[DFT (r2SCAN)] Ni₆RhCu (Fmmm): J_s = 0.68 T, spin polarization at E_F = -72 %
[rev-vdW-DF2] Ag2CrO4 (Pnma): unit cell dimension a = 10.009 Å, b = 6.933 Å, lattice constant c = 5.568 Å [measured: a = 10.063, b = 7.029, c = 5.54 Å (on the paper's own axes)]
[DFT-PBEsol] Ca₂PN₃ (Cmce): m_e* = 0.59 mₑ
[DFT (r2SCAN)] Mg₂AlN₂ (P3̄m1), spin-orbit: if heavy: Allen–Dynes logarithmic average frequency = 36.8 meV, r2SCAN λ⟨ω²⟩ with spin-orbit correction where applied = 499 meV²
[DFT (r2SCAN)] Y₂Rh₂In (C2/c): average Bader volume of Y = 16.1 Å^3, average Bader volume of Rh = 25.3 Å^3, average Bader volume of In = 24.0 Å^3
[DFT (r2SCAN)] Zr₄Ni₂In₅ (P2/m): Ni-site V_zz = -4.12 ×10²¹ V/m², asymmetry parameter η of the Ni EFG tensor = 0.76, Ni quadrupolar coupling constant C_Q (absolute value) = 16.2 MHz, frequency of the uppermost Ni NQR line = 8.81 MHz
[DFT (r2SCAN)] disilver trioxide (Fdd2): B/G = 2.44, longitudinal wave velocity = 4.57 km s⁻¹, speed of sound (transverse waves) = 2.35 km s⁻¹, mean acoustic wave velocity = 2.64 km s⁻¹, Debye temperature = 338 K, lower limit of lattice thermal conductivity = 0.96 W/mK
[DFT (r2SCAN)] beta-iron monoboride (Pnma): volume-specific absorption cross-section σ_abs/V of a small sphere in H₂O (400–700 nm) = 16 μm²/μm³, volume-specific absorption cross-section σ_abs/V of a small sphere in H₂O (700–1350 nm) = 4.6 μm²/μm³
[r²SCAN+rVV10] MgZn₂Cl₆ (C2/m): formation energy per atom = -1.68 eV atom⁻¹
[DFT (r2SCAN)] Li₆SeO₆ (R3̄): Li-site V_zz = -0.195 ×10²¹ V/m², asymmetry parameter η of the Li EFG tensor = 0.63, Li quadrupolar coupling constant C_Q (absolute value) = 0.188 MHz, frequency of the uppermost Li NQR line = 0.100 MHz, Se-site V_zz = 0.26 ×10²¹ V/m², asymmetry parameter η of the Se EFG tensor = 0.00
[DFT (r2SCAN)] Pd4CuIn (C2/m), neutral Cu vacancy, 36-atom cell: density of states within about 0.4 eV of the Fermi energy = 0.540 states/eV per atom
[DFT (r2SCAN)] Ca₂LaTaN₄ (Pmn2₁): k²_max (thickness-shear mode) = 41.0 %, largest thin-film piezoelectric coefficient e_31,f = 2.59 C m⁻², largest energy harvesting figure of merit e_31,f²/ε = 35.4 GPa